First-principles data

formula  space group  system  functional  remark  result  observed
IrPt₂Cu  No. 65  -  r2SCAN  -  shear modulus 122 GPa; Young's modulus 320 GPa; Poisson ratio 0.31; density 18.9 g/cm³; hydrostatic bulk modulus 274 GPa; universal anisotropy index 0.38  -
BaAl₄Se₇  No. 7  -  HSE06  -  calculated band gap 3.40 eV  -
ScCo₄In  No. 216  -  r2SCAN  -  reflectance (450 nm) 54 %; reflectance (550 nm) 55 %; reflectance (633 nm) 60 %; reflectance (650 nm) 60 %  -
ScVO₄  No. 63  oxygen-site nitrogen, Wyckoff site 8g, x = 0.24, y = 0.98, z = 0.25  r2SCAN with HSE06 band edges  -  unpaired electrons (charge +1) 2; unpaired electrons (charge 0) 1; unpaired electrons (charge -1) 0.00  -
Fm-3m ZrO2(110) on R-3c RhF3(10-14)  -  -  r2SCAN+rVV10  -  work of separation 3.17 J/m²; shortest distance across 2.02 Å; interface dipole -2.83 eV  -
BeS  P63mc  -  r2SCAN  -  volume 14.5 Å³/atom  -
La₂CoAuN  No. 123  -  r2SCAN  -  states at Fermi level with spin-orbit coupling 0.56 per eV per atom  -
Pd₂Al  No. 62  -  r2SCAN  -  energy of formation -0.83 eV/atom  -
Sr₃Ga₂P₄  No. 15  T/K = 600  r2SCAN  -  lattice thermal conductivity within one 100 nm grain (a) 0.95 W/(m K); lattice thermal conductivity within one 100 nm grain (b) 1.0 W/(m K); lattice thermal conductivity within one 100 nm grain (c) 0.91 W/(m K)  -
BaPbSn2O6  Amm2  +1% biaxial strain in the (001) plane  AM05  -  volume 14.1 Å³/atom  -
orthorhombic Sb₂S₃(100)/rhombohedral BaTiO₃(112̄0) interface  -  -  r2SCAN+rVV10  -  work of separation 0.620 J/m²; shortest distance across 2.35 Å; interface dipole 0.541 eV  -
YTiF₆  No. 225  -  r2SCAN  -  spin polarisation near the Fermi level 100 %; largest spin moment on one atom 0.780 μB  -
Ca2ZnAs2  Ibam  -  r2SCAN shifted to the HSE06 gap  -  refractive index at 589 nm (along a) 3.50; refractive index at 589 nm (along b) 3.54; refractive index at 589 nm (along c) 3.67  -
Mg3Sc2Rh  P4/mmm  -  AM05  -  volume 20.5 Å³/atom  -
Ag2Ga2TeSe3  C2  -  HSE06  -  calculated band gap 1.32 eV  -
Ca₃GaO  No. 221  (001)-plane biaxial strain: +0.8%  r2SCAN  -  longest distance from Ga to its first shell of neighbours 3.403 Å  -
zinc-blende GaAs  -  arsenic-site tellurium adjacent to arsenic-site tellurium  HSE06  shallow levels aren't counted  only stable charge 2 e  -
Co₂PtSi₂  -  film, in (100) orientation,, thickness: approx. 13 Å, indexing: ordered cell  HSE06  -  calculated band gap 0.00 eV  -
K₅AuO₂Te  No. 123  -  MVS  -  mean electron mass 0.93 m_e  -
FeCo3Si2  Cm  Cm order with 38% unlike pairs  PET-OMat-S (machine-learned potential)  -  shear modulus (Hill average) 58.54 GPa; Young's modulus (Hill average) 160.0 GPa; highest zone-centre vibration of the computed cell 386.5 cm⁻¹; Poisson's ratio (Hill average) 0.367; longitudinal speed of sound in a polycrystal 6.136 km/s; transverse speed of sound in a polycrystal 2.814 km/s  -
ZnPbP₂  No. 115  -  LAK  -  volume 25.2 Å³/atom  -
C₇H₈IN  No. 19  -  r2SCAN+rVV10  -  electron mass (along a) 3.5 m_e; electron mass (along c) 11 m_e; electron mass (along b) 15 m_e  -
NbMnCoPt  No. 47  -  r2SCAN + spin-orbit coupling  -  orbital moments (spins along c, Nb) -0.021 μB; orbital moments (spins along b, Nb) -0.019 μB  -
La8Rh3Ir  Cm  -  r2SCAN  -  resistivity times mean free path along worst axis 31.3 ×10⁻¹⁶ Ω m²  -
ZrVO₄  No. 7  -  PBEsol+DMFT  -  largest lasting moment of a d shell in the paramagnet 0.982 μB; largest instantaneous moment of a d shell 1.545 μB  -
Cd₂SiAs₄  No. 62  -  r2SCAN  -  energy above hull 6 meV/atom; cohesive energy 2.79 eV/atom; density 5.41 g/cm³  -
LuFe₂  No. 194  -  r2SCAN  -  energy of formation -0.04 eV/atom  -
Sr₃Rh₂Pd₂As₄  No. 164  -  HSE06  -  calculated band gap 0.00 eV  -
Li2CeHgSe4  P2/m  -  r2SCAN  -  electron density of states mass 40 m_e; effective density of conduction states at 300 K 6.3e+21 per cm³; distance to the next conduction band 0.00 eV; hole mass 0.73 m_e; hole density of states mass 1.5 m_e; effective density of valence states at 300 K 4.7e+19 per cm³  -
Ta₃NbC  No. 12  -  Ziman's formula (on r2SCAN's electron-phonon coupling, with PBEsol's spin-orbit correction)  -  rise of the phonon-limited resistivity with temperature at 300 K in r2SCAN, with any correction for spin-orbit coupling 0.368 % per K  -
La₄Rh₈P₉  No. 63  -  r2SCAN  -  volume 17.1 Å³/atom  volume 16.94 Å³/atom (293 K, diffraction)
C4H3BrN2  P21/c  -  r2SCAN+rVV10  -  distance to the next valence band 0.00 eV  -